formula; space group; system; theory; result; expt.
Ta4GaGe; P4/mcc, tetragonal; -; DFT (r2SCAN); "average atomic basin volume of tantalum from Bader analysis 16.8 Å³; average atomic basin volume of gallium from Bader analysis 16.1 Å³; average atomic basin volume of germanium from Bader analysis 17.1 Å³"; -
InSiO3; P-31m, trigonal; interstitial H; r2SCAN with HSE06 band edges; "zero-phonon line (ZPL) for hole capture at q = -1 2.84 eV; E_rel (h⁺ capture at q = -1) 1.30 eV; emission peak energy for radiative hole capture in charge state -1 1.55 eV; full width at half maximum of the emission band at 300 K for hole capture at charge -1 0.66 eV"; -
Sn3Te3Se; P21/m; -; r2SCAN+rVV10; "elastic stiffness C44 13.9 GPa; elastic stiffness C55 12.6 GPa; elastic stiffness C66 31.8 GPa; elastic stiffness C15 3.5 GPa; elastic stiffness C25 3.2 GPa; elastic stiffness C35 2.2 GPa"; -
Mo2RhAg; Pmmm, orthorhombic; -; DFT-PBEsol; "vt (polycrystal) 3.147 km s⁻¹; θD from the mean sound velocity 424.7 K"; -
SrYMgIn; F-43m, cubic; -; DFT (r2SCAN); "n(Y 4d) per atom summed over filled states 2.2; mean energy of the filled yttrium 4d states measured from the Fermi level -1.49 eV; n(In 5s) per atom summed over filled states 1.4; mean energy of the filled indium 5s states measured from the Fermi level -5.53 eV; n(In 5p) per atom summed over filled states 3.2; mean energy of the filled indium 5p states measured from the Fermi level -1.60 eV"; -
LiVOsGe; F-43m; -; DFT (r2SCAN); "electron density-of-states effective mass 1.3 m_e; effective density of states in the conduction band at 300 K 3.7e+19 per cm³; energy separation between the two lowest conduction bands 0.90 eV; hole eff. mass 0.61 m_e; valence-band density-of-states effective mass 2.5 m_e; Nv at 300 K 1e+20 per cm³"; -
Rb2CaThO4; P2/m, monoclinic; +2.4% biaxial strain in the (010) plane; r2SCAN+D4+SOC; "E_strained − E_unstrained 9.075 meV/atom; average in-plane normal stress (+ tensile, − compressive) 3.192 GPa"; -
Pb5Te4Se; I4/mmm; -; r2SCAN+rVV10; "energy above the convex hull 15 meV/atom; energy of cohesion 3.33 eV per atom; volumetric mass density 8.13 g/cm3; formation energy with SOC -0.421 eV per atom"; -
Ta4C3Si; Pmm2, orthorhombic; -; HISS+SOC; V/N 12.7 Å³ per atom; -
Ba2MgAg4Sn3; P-4m2, tetragonal; -; DFT (r2SCAN); "real part of the relative permittivity at 633 nm -4.7; optical dielectric constant (imaginary part, 633 nm) 13"; -
Na3PaNb2N6; C2/m, monoclinic; -; DFT (r2SCAN); "energy above the convex hull 49 meV/atom; energy of cohesion 5.36 eV per atom; volumetric mass density 6.03 g/cm3; formation energy with SOC -1.105 eV per atom"; -
MgAgIn2; I4/mmm, tetragonal; -; DFT (r2SCAN); "plasma frequency ωp 7.47 eV; Fermi velocity vF (rms) 11.6 ×10⁵ m/s; interconnect figure of merit ρλ 11.0 ×10⁻¹⁶ Ω m²; minimum plasma frequency 6.61 eV; highest plasma frequency ωp in any direction 7.86 eV; figure of merit ρλ along the optimal transport axis 10.2 ×10⁻¹⁶ Ω m²"; -
Fe2Ni6Ir; C2/m; -; DFT (r2SCAN); "plasma frequency ωp 4.39 eV; Fermi velocity vF (rms) 3.27 ×10⁵ m/s; interconnect figure of merit ρλ 11.8 ×10⁻¹⁶ Ω m²; minimum plasma frequency 3.84 eV; highest plasma frequency ωp in any direction 4.64 eV; figure of merit ρλ along the optimal transport axis 9.93 ×10⁻¹⁶ Ω m²"; -
CaSiO3; C2/c; -; DFT (r2SCAN); V/N 12.5 Å³ per atom; CaSiO3 (P-1): volume 13.26 Å³/atom (diffraction)
K2Mg2InCl7; I4/mmm, tetragonal; -; r2SCAN+rVV10; "electron effective mass in the ab plane 0.70 m_e; me* along c 3.5 m_e"; -
Pt3InGa2; P21/m, monoclinic; -; DFT (r2SCAN); formation energy per atom -0.63 eV per atom; -